Compound, Symmetry, System, experimental value, Functional, Remark, Result
GdNiO₂, "C2/m, no. 12", -, -, r2SCAN+U, -, V/N 16.1 Å³/atom
GaTe (gallium telluride), "R3m, no. 160", at 300 K, -, r2SCAN+rVV10, -, cubic anharmonic force as a percentage of the harmonic force at classical thermal displacements 18; 4ph percentage of the scattering rate of heat-carrying modes 12; coherences' conductivity κ_C as a percentage of total lattice thermal conductivity 0.00
CeSF (cerium fluorosulfide), "P4/nmm, no. 129", at 300 K, -, DFT (r2SCAN), -, phonon frequency below which 50% of the heat is carried for a grain size of 100 nm 82 1/cm; phonon frequency below which 90% of the heat is carried for a grain size of 100 nm 217 1/cm
Ba₂AuSe, "Cmcm, no. 63", -, -, r2SCAN+rVV10, -, Ba 5d projected DOS at the Fermi level (states/eV per Ba atom) 0.94; Au 5d projected DOS at the Fermi level (states/eV per Au atom) 0.042; Se 4p projected DOS at the Fermi level (states/eV per Se atom) 0.044
CaSc5Pd6, Cmmm, -, -, DFT (r2SCAN), -, Sc–Pd nearest-neighbor distance 2.77 Å; Ca–Pd nearest-neighbor distance 2.96 Å
La₂Hf₂O₅S₂, "I4/mmm, no. 139", free holes, -, r2SCAN+SOC, -, thermopower at 600 K for a doping level of 1e+18 cm⁻³ 626 μV/K; thermopower at 600 K for a doping level of 1e+19 cm⁻³ 429 μV/K; thermopower at 600 K for a doping level of 1e+20 cm⁻³ 243 μV/K; thermopower at 600 K for a doping level of 1e+21 cm⁻³ 113 μV/K
rhombohedral lanthanum ferrite, "R3̄c, no. 167", -, -, GW (G₀W₀@r2SCAN), -, calculated electronic band gap 3.03 eV
Rb₂CaBe₂Se₄, "C2/m, no. 12", -, -, r2SCAN+rVV10, -, 4p orbital population per Rb atom (occupied states) 6.0; band center ε_4p − E_VBM of occupied Rb states -11.02 eV; 4p orbital population per Se atom (occupied states) 4.9; band center ε_4p − E_VBM of occupied Se states -2.05 eV
MnCl₂·2H₂O, "C2/m, no. 12", -, "refractive index = 1.583 (at 589 nm, least principal value, grain immersion in white light)", r2SCAN+U+rVV10 shifted to the HSE06 gap, -, long-wavelength refractive index 1.66; optical permittivity ε_opt 2.77; n at 589 nm 1.68; long-wavelength Δn 0.085; refractive-index anisotropy at 589 nm 0.091; reciprocal dispersive power 48
U₂N₂S, "P3̄m1, no. 164", -, -, DFT (r2SCAN), -, S quadrupolar coupling constant C_Q (absolute value) 1.48 MHz; highest-frequency S NQR line 0.740 MHz
SrGa₂As₂O₇, "R32, no. 155", -, -, DFT (r2SCAN), -, V/N 16.2 Å³/atom
Mg₂GaO₂(BO₃), "Pbam, no. 55", at 300 K, -, DFT (r2SCAN), -, phonon frequency below which 50% of the heat is carried for a grain size of 100 nm 138 1/cm; phonon frequency below which 90% of the heat is carried for a grain size of 100 nm 309 1/cm
GdCoGa₂, "Cmmm, no. 65", -, -, DFT (r2SCAN), -, magnetic moment 0.00 μB per atom
Ba2AgB2O6, C2/m, -, -, vdW-DF2, -, calculated electronic band gap 0.00 eV
PbRuTeO₆, "P312, no. 149", +2% biaxial strain in the (0001) plane, -, DFT (PBEsol), without LO-TO splitting, highest-frequency Γ mode without LO–TO splitting 628 1/cm
BaMnP₂O₇, "P2₁/c, no. 14", -, -, r2SCAN+U, without LO-TO splitting, highest-frequency Γ mode without LO–TO splitting 1164 1/cm